| compound | space group | case | theory | result | lab value |
|---|---|---|---|---|---|
| cubic SrF2 | Fm-3m | - | r²SCAN+D3 | second-order elastic constant C$_{33}$ 130 GPa; second-order elastic constant C$_{44}$ 33.5 GPa; second-order elastic constant C$_{66}$ 33.5 GPa | C44 31.28 GPa (fluorite, single crystal, 300 K, ultrasonic) |
| Rb2CdGeO4 | I-4 | - | GGA-PBEsol | second-order elastic constant C$_{33}$ 46.08 GPa; second-order elastic constant C$_{44}$ 24.02 GPa; ν$_{VRH}$ 0.350; aggregate compressional wave velocity V$_{P}$ 3.895 km s⁻¹; speed of sound (shear waves, polycrystal) 1.872 km s⁻¹; Debye temperature from elastic constants 240.3 K | - |
| cubic Mg$_{2}$Sn | - | - | LAK | second-order elastic constant C$_{33}$ 79.6 GPa; second-order elastic constant C$_{44}$ 37.8 GPa; second-order elastic constant C$_{66}$ 37.8 GPa | C44 36.6 GPa (300 K) |
| NbRu$_{5}$Al$_{4}$ | #123 | - | r²SCAN | second-order elastic constant C$_{33}$ 379.6 GPa; second-order elastic constant C$_{44}$ 115.4 GPa; ν$_{VRH}$ 0.277; aggregate compressional wave velocity V$_{P}$ 6.699 km s⁻¹; speed of sound (shear waves, polycrystal) 3.723 km s⁻¹; Debye temperature from elastic constants 514.0 K | - |
| SrRuGa3 | I4mm | - | GGA-PBEsol | second-order elastic constant C$_{33}$ 125.0 GPa; second-order elastic constant C$_{44}$ 30.99 GPa; direction-averaged Drude plasma frequency 4.212 eV; intraband plasma frequency ω$_{p}$ (E ∥ ab) 4.547 eV; Drude ħω_p (c-axis component) 3.445 eV; ρ$_{0λ}$ averaged over transport directions 15.00 10⁻¹⁶ Ω m² | - |
| cubic RbBH$_{4}$ | #216 | - | PBE+D3 | second-order elastic constant C$_{33}$ 35.5 GPa; second-order elastic constant C$_{44}$ 5.3 GPa; second-order elastic constant C$_{66}$ 5.3 GPa | - |
| Cd$_{2}$GeTe$_{4}$ | #82 | - | GGA-PBEsol | second-order elastic constant C$_{33}$ 38.40 GPa; second-order elastic constant C$_{44}$ 18.85 GPa; ν$_{VRH}$ 0.283; aggregate compressional wave velocity V$_{P}$ 2.943 km s⁻¹; speed of sound (shear waves, polycrystal) 1.619 km s⁻¹; Debye temperature from elastic constants 169.3 K | - |
| SnGeSi$_{4}$ | #119 | - | GGA-PBEsol | second-order elastic constant C$_{33}$ 129.1 GPa; second-order elastic constant C$_{44}$ 60.18 GPa; ν$_{VRH}$ 0.234; empirical Vickers hardness estimate 7.596 GPa; aggregate compressional wave velocity V$_{P}$ 6.230 km s⁻¹; speed of sound (shear waves, polycrystal) 3.672 km s⁻¹ | - |
| VMoPd$_{8}$ | #83 | - | r²SCAN | second-order elastic constant C$_{33}$ 276.3 GPa; second-order elastic constant C$_{44}$ 112.3 GPa; ν$_{VRH}$ 0.337; aggregate compressional wave velocity V$_{P}$ 5.252 km s⁻¹; speed of sound (shear waves, polycrystal) 2.603 km s⁻¹; Debye temperature from elastic constants 355.8 K | - |
| Cr$_{2}$GeC MAX phase | - | - | MS2 | second-order elastic constant C$_{33}$ 300 GPa; second-order elastic constant C$_{44}$ 115 GPa; second-order elastic constant C$_{66}$ 80.1 GPa | - |
| YNi$_{2}$B$_{2}$C | #139 | - | r²SCAN | second-order elastic constant C$_{33}$ 283 GPa; second-order elastic constant C$_{44}$ 67.4 GPa; second-order elastic constant C$_{66}$ 138 GPa | C33 261 GPa (300 K, ultrasound), C44 64.4 GPa (300 K, ultrasound), C66 140 GPa (77 K, ultrasonic phase method) |
| perovskite CaSnO$_{3}$ | - | - | revPBE | second-order elastic constant C$_{33}$ 224 GPa; second-order elastic constant C$_{44}$ 67.9 GPa; second-order elastic constant C$_{66}$ 83.2 GPa | - |
| Co$_{3}$Al$_{2}$Si$_{3}$O$_{12}$ garnet | - | - | r²SCAN0 | second-order elastic constant C$_{33}$ 338 GPa; second-order elastic constant C$_{44}$ 99.2 GPa; second-order elastic constant C$_{66}$ 99.2 GPa | - |
| In$_{3}$Se$_{2}$S | #156 | pressure: 3 GPa | r²SCAN+D3(BJ) | second-order elastic constant C$_{33}$ 72.05 GPa; second-order elastic constant C$_{44}$ 19.01 GPa; ν$_{VRH}$ 0.304 | - |
| SnZnS$_{2}$ | #166 | - | DFT-LDA | second-order elastic constant C$_{33}$ 116.8 GPa; second-order elastic constant C$_{44}$ 35.63 GPa; ν$_{VRH}$ 0.345; aggregate compressional wave velocity V$_{P}$ 4.702 km s⁻¹; speed of sound (shear waves, polycrystal) 2.288 km s⁻¹; Debye temperature from elastic constants 286.3 K | - |
| marcasite-type FeSe$_{2}$ | #58 | - | BLYP | second-order elastic constant C$_{33}$ 195 GPa; second-order elastic constant C$_{44}$ 62.9 GPa; second-order elastic constant C$_{66}$ 87.2 GPa | - |
| cubic Cs$_{2}$AgBiCl$_{6}$ | - | - | revTPSS | second-order elastic constant C$_{33}$ 40.6 GPa; second-order elastic constant C$_{44}$ 7.5 GPa; second-order elastic constant C$_{66}$ 7.5 GPa | C44 8.6 GPa (give or take 1, at 293 K, by Brillouin light scattering, on a single crystal) |
| Pb$_{3}$HgTe$_{4}$ | #123 | - | GGA-PBEsol | second-order elastic constant C$_{33}$ 90.53 GPa; second-order elastic constant C$_{44}$ 9.15 GPa; ν$_{VRH}$ 0.325; aggregate compressional wave velocity V$_{P}$ 2.844 km s⁻¹; speed of sound (shear waves, polycrystal) 1.450 km s⁻¹; Debye temperature from elastic constants 152.4 K | - |
| Li$_{2}$TeBr$_{6}$ | #162 | - | optB88-vdW | second-order elastic constant C$_{33}$ 26.99 GPa; second-order elastic constant C$_{44}$ 6.08 GPa; highest Γ-point phonon frequency of the simulation cell 274.6 cm^-1; ν$_{VRH}$ 0.266 | - |
| Ca$_{2}$CuO$_{3}$ | #71 | - | MS2 | second-order elastic constant C$_{33}$ 271 GPa; second-order elastic constant C$_{44}$ 110 GPa; second-order elastic constant C$_{66}$ 41.3 GPa | - |
| rutile FeF$_{2}$ | #136 | - | vdW-DF2 | second-order elastic constant C$_{33}$ 148 GPa; second-order elastic constant C$_{44}$ 31.3 GPa; second-order elastic constant C$_{66}$ 67.7 GPa | C33 173.2 GPa (298 K) |
| tetragonal BaMoO$_{4}$ | - | - | r²SCAN | second-order elastic constant C$_{33}$ 85.5 GPa; second-order elastic constant C$_{44}$ 28.4 GPa; second-order elastic constant C$_{66}$ 33.9 GPa | - |
| A15 V$_{3}$Si | #223 | - | r²SCAN+rVV10 | second-order elastic constant C$_{33}$ 344 GPa; second-order elastic constant C$_{44}$ 81.2 GPa; second-order elastic constant C$_{66}$ 81.2 GPa | C44 77.1 GPa (single crystal, 77 K, ultrasonic) |
| CaAgCuSi$_{2}$ | #119 | - | HISS | second-order elastic constant C$_{33}$ 166.8 GPa; second-order elastic constant C$_{44}$ 59.75 GPa; ν$_{VRH}$ 0.256; aggregate compressional wave velocity V$_{P}$ 5.543 km s⁻¹; speed of sound (shear waves, polycrystal) 3.176 km s⁻¹; Debye temperature from elastic constants 402.6 K | - |